Simulation summary

CdGaSbTe (space group R3m, no. 160), holes / r2SCAN with spin–orbit coupling (remark: The undoped crystal's own electrons and holes change the coefficient by 10 μV/K or more up to 10¹⁸ per cm³ at 300 K, up to 10¹⁹ at 600 K and up to 10¹⁹ at 900 K, and the second set's often at heavier doping and lower temperature too. Those values, of which some even have their sign reversed, hang on the gap, and on giving electrons and holes the same relaxation time. r2SCAN usually makes a gap too narrow. HSE06 gives these bands a gap of 0.41 eV) / thermoelectric power (TEP) at 300 K with doping of 1e+18 per cubic centimetre 283 μV/K / thermoelectric power (TEP) at 300 K with doping of 1e+19 per cubic centimetre 162 μV/K / thermoelectric power (TEP) at 300 K with doping of 1e+20 per cubic centimetre 81 μV/K / thermoelectric power (TEP) at 300 K with doping of 1e+21 per cubic centimetre 25 μV/K
TlHoTe2 (space group R-3m, no. 166) / r2SCAN+rVV10 / cV(298 K) 0.157 J g⁻¹ K⁻¹
Sr2Pt2Ge (space group C2/c, no. 15) / DFT-r2SCAN / ε′(633 nm) 2.2 / optical dielectric constant (imaginary part, 633 nm) 16
Cs2SrSnO4 (space group I-4) / DFT-HSE06 / theoretical VBM–CBM gap 4.2 eV
AgAuO2 (space group P21/c, no. 14), silver self-interstitial, atomic chemical potentials pinned by the products of host decomposition / r2SCAN with HSE06 band edges / formation energy (EF = Eg/2) 0.92 eV
Y5Pb3(10-12) slab (space group P63/mcm, no. 193) / DFT-r2SCAN / E_surf 1.0 J m⁻²
Sc4NiZn3 (space group P4/mmm) / DFT-r2SCAN / Drude plasma frequency 4.48 eV / rms Fermi velocity ⟨v_F²⟩^(1/2) 4.41 ×10⁵ m/s / interconnect figure of merit ρλ 11.4 ×10⁻¹⁶ Ω m² / lowest Drude plasma frequency 4.11 eV / ωp,max 4.65 eV / ρ × λ (best axis) 10.7 ×10⁻¹⁶ Ω m²
weberite-type Ag2MgGaF7, electrons / HSE06 with spin–orbit coupling / thermoelectric power (TEP) at 900 K with doping of 1e+18 per cubic centimetre -558 μV/K / thermoelectric power (TEP) at 900 K with doping of 1e+19 per cubic centimetre -361 μV/K / thermoelectric power (TEP) at 900 K with doping of 1e+20 per cubic centimetre -176 μV/K
C20H15OPS2 (space group P-1, no. 2) / r2SCAN+rVV10 / main component Vzz of the EFG tensor at P 1.37 ×10²¹ V/m² / phosphorus electric field gradient (EFG) asymmetry parameter 0.46 / main component Vzz of the EFG tensor at O 8.73 ×10²¹ V/m² / oxygen electric field gradient (EFG) asymmetry parameter 0.08 / abs(CQ) for O 5.40 MHz / highest O NQR frequency 1.62 MHz
SnSb6Te10 (space group R-3m) / r2SCAN+rVV10 shifted to the HSE06 gap / theoretical offset of the absorption onset above the band gap 0.14 eV / energy at which direct absorption first reaches 10 per micrometre 0.90 eV / direct contribution to the absorption coefficient at 589 nm 120 per μm / theoretical maximum power conversion efficiency of a 0.5 μm thick solar cell from direct absorption 9.3 %
SrPuBr4 (space group R-3m, no. 166) / DFT-HSE06 / theoretical minimum direct band gap 1.54 eV
SrZn2Sb2 (space group P-3m1, no. 164), zinc-on-antimony antisite / r2SCAN+rVV10 with HSE06 band edges / ZPL (h⁺ capture at q = -1) 0.20 eV / relaxation energy for hole capture in charge state -1 0.16 eV / average vibrational quantum for hole capture by a center of charge -1 11 meV / lower-bound estimate of the Huang–Rhys parameter S for hole trapping in charge state -1 15.1 / classical activation barrier to radiationless hole capture at a centre of charge -1 0.00 eV
molybdenum sesquioxide (space group R-3c, no. 167) / a test of r2SCAN+U's magnetic order (no splitting calculated) (remark: not an altermagnet) / HSE06-calculated average altermagnetic (AM) splitting of opposite-spin bands 0.000 eV
Ca2InRuO6 (space group P21/c, no. 14) / DFT-r2SCAN / In 5s orbital occupancy per atom 0.5 / centre of gravity of the occupied In 5s states with respect to the top of the valence band -5.98 eV / In 5p orbital occupancy per atom 0.7 / centre of gravity of the occupied In 5p states with respect to the top of the valence band -4.07 eV / Ru 4d orbital occupancy per atom 5.5 / centre of gravity of the occupied Ru 4d states with respect to the top of the valence band -4.18 eV
AgInGeSe4 (space group I-4, no. 82), evaluated at temperature T = 600 K / r2SCAN+rVV10 / frequency ω at which the normalized cumulative κL of 100 nm grains reaches 50% 29 cm^-1 / frequency ω at which the normalized cumulative κL of 100 nm grains reaches 90% 58 cm^-1
Y2Ag3BiS6 (space group C2/m, no. 12) / DFT-r2SCAN / electronic part of the relative permittivity (εel) 8.95 / ionic dielectric constant ε_ion 27.2 / optical refractive index 2.99 / optical birefringence 0.256 / reflectivity below the band gap 0.249 / electronic polarizability 45.2 Å³ per formula unit
Sc4O4Te3 (space group Amm2, no. 38) / r2SCAN+rVV10 / net spin moment 0.0 μ_B/atom
I4/mmm Pt2Si(112) on Pna21 CdP2(100) / r2SCAN+rVV10 (remark: this method failed a lab check: work of separation) / work of separation W_sep 1.46 J m⁻²
Pd4SnTe (space group Cmcm, no. 63) / DFT-r2SCAN / shortest Pd–Te distance 2.73 Å / shortest Pd–Sn distance 2.74 Å
BiCdO2I (space group P21/m, no. 11) / DFT-HSE06 / theoretical VBM–CBM gap 3.1 eV [measured: BiCdO2I (alloy, I4/mmm): band gap 2.52 eV (nanostructure, optical absorption edge)]
AgCuInGaTe4 (space group I-4, no. 82), interstitial hydrogen / DFT-HSE06 / E(1+/1−) - E_VBM 0.64 eV / E_CBM - E(1+/1−) 0.47 eV
YAu6Ga (space group C2/m) / DFT-r2SCAN / CIELAB lightness L* 85 / a* 0.00 / CIELAB b* 8 / chroma C* 8
BiZrS2 (space group C2/c, no. 15) / DFT-r2SCAN / interband ε2 at 3 eV 7.8 / interband ε2 at 5 eV 6.7
ZnMnSiO4(0 0 1) slab (space group Cmcm, no. 63), terminated by half a plane of Mn, with O beneath, from the bulk band edges / DFT-HSE06 / surface electron affinity (EA) 2.9 eV